DFT results

r2SCAN+U+rVV10 run on K3TlMn2Br9 (P-3m1) finished: volume = 32.4 Å³/atom
vdW-DF3-opt2 run on Hg5ZnSeSTe4 (P3m1), (1,1) superlattice finished: volume = 32.0 Å³/atom
r2SCAN run on ZnInPSe (R3m) finished: volume = 24.3 Å³/atom
SevenNet-l3i5 (machine-learned potential) run on ScNaO2 (R-3m) finished: volume = 14.5 Å³/atom
r2SCAN+rVV10 run on LaAu2Bi (P63/mmc) finished: volume = 25.0 Å³/atom
HSE06 run on CrMoRu6 (P-6m2) finished: volume = 13.3 Å³/atom
LDA run on cubic BAs (F-43m), +2% biaxial strain in the (110) plane finished: volume = 13.8 Å³/atom [experiment: unstrained BAs (F-43m): volume 13.63 Å³/atom (diffraction)]
r2SCAN run on Ta5Ga2Sn (I4/mcm) finished: volume = 17.4 Å³/atom
LDA run on CrSI (Pmmn) finished: volume = 23.6 Å³/atom
r2SCAN+rVV10 run on Pb4MnSe2Te3 (I4mm) (remark: not the ground state) finished: volume = 30.4 Å³/atom
r2SCAN run on SiO2 (P21/c) finished: volume = 11.6 Å³/atom [experiment: SiO2 (P3221): volume 12.56 Å³/atom (298 K, diffraction)]
MACE-MPA-0 (machine-learned potential) run on Zr3Te (P4/mmm) finished: volume = 24.9 Å³/atom
SCAN+rVV10 run on AuBe5-type ZrCu5 finished: volume = 12.9 Å³/atom
PBEsol run on Ba2VS4 (P21/m) finished: volume = 25.9 Å³/atom
r2SCAN run on LaYAu (Amm2) finished: volume = 29.0 Å³/atom
r2SCAN run on Tm3CuO6 (P-1) finished: volume = 12.2 Å³/atom
r2SCAN run on AlB2-type TaB2 finished: volume = 9.1 Å³/atom [experiment: volume 8.81 Å³/atom (diffraction)]
r2SCAN+U run on Ni3PdPt2O9 (P3c1) finished: volume = 10.4 Å³/atom
HSE06 run on HgZn4Te5 (R3m) finished: volume = 30.2 Å³/atom
r2SCAN run on W5Ge3 (I-4m2) finished: volume = 17.0 Å³/atom
HSE06+D3 run on YCu3Se3 (Pnma) finished: volume = 18.6 Å³/atom
optPBE-vdW run on Al5PtPd2 (I4/mmm) finished: volume = 15.1 Å³/atom
SCAN run on cubic antiperovskite Ca3GeO (Pm-3m) finished: volume = 20.8 Å³/atom [experiment: volume 21.14 Å³/atom (diffraction)]
r2SCAN run on ZnGeO3 ilmenite finished: volume = 9.9 Å³/atom